Simulation summary

| formula | symmetry | case | functional | remark | result | experiment |
|---|---|---|---|---|---|---|
| anticotunnite Li2O | - | -1.5% uniaxial strain along [001] | rigid-ion Morse (force field) | - | volume 7.7 Å³/atom | unstrained Li2O (Fm-3m): volume 8.23 Å³/atom (diffraction) |
| In1 O6 Pt1 Sr2 | P2_1/c, #14 | - | HSE06 | - | sizes of the largest moments within atomic spheres (Pt) 0.38 μB | - |
| Al2 Mg1 N4 Si1 | I-42m, #121 | point defect V_Si | HSE06 | - | transition level above valence band (-3/-4) 4.47 eV; transition level below conduction band (-3/-4) 0.01 eV | - |
| Pd1 Ti1 Zn1 | I4mm, #107 | - | r2SCAN | - | Neel temperature 165 K; mean field temperature 203 K; Curie Weiss temperature 130 K; magnon bandwidth 258 meV; fastest magnon speed 30 km/s | - |
| C1 Ga1 Mo1 V1 | P-6m2, #187 | - | r2SCAN | metallic, and in good metals electrons carry most of the heat | bulk over shear modulus 1.60; longitudinal sound speed 6.89 km/s; transverse sound speed 4.02 km/s; mean sound speed 4.46 km/s; Debye temperature 572 K; minimum lattice thermal conductivity 1.5 W/(m K) | - |
| Ga5 Ir6 Ti1 | Immm, #71 | - | r2SCAN | - | colour CIELAB (L*) 77; colour CIELAB (a*) -2; colour CIELAB (b*) 1; colour CIELAB (C*) 2 | - |
| Co1 F4 K2 | C2/m, #12 | - | HSE06 | - | computed band gap 5.03 eV | - |
| As2 Mn3 O2 Sr2 | I-4m2, #119 | on the lattice of Ba2Mn3As2O2 | PBEsol+DMFT | - | largest lasting moment of a d shell in the paramagnet 4.676 μB; largest instantaneous moment of a d shell 4.707 μB | - |